When Mo substituting for Ga in rock-salt GaN (Fm-3m) (1 in 27) is calculated with DFT (LDA) (remark: doubtful: the run may have ended in a false, metastable or unconverged electronic or spin state), the total magnetization of the cell is 0.000 μB and the highest spin moment of any atom is 0.000 μB.

When tetragonal magnesium gallium selenide MgGa2Se4 (P-42m) (at the lattice parameters of MgIn2Se4) is calculated with SCAN, the calculated minimum direct band gap is 1.134 eV. Experimentally, unstrained MgGa2Se4 (defect chalcopyrite-like, tetragonal, I-4) has a band gap of 2.96 eV (powder, 300 K, UV-Vis-NIR diffuse reflectance).

When monoclinic Na2P2S6 (P21/m) is calculated with DFT-HSE06, the calculated min. direct gap is 3.20 eV and the calculated band-gap energy (incl. SOC) is 3.14 eV.

When rhombohedral Sc8PTe4S3 (R-3m) is calculated with DFT-r2SCAN, the ρλ product along the least favorable axis is 77.2 ×10⁻¹⁶ Ω m².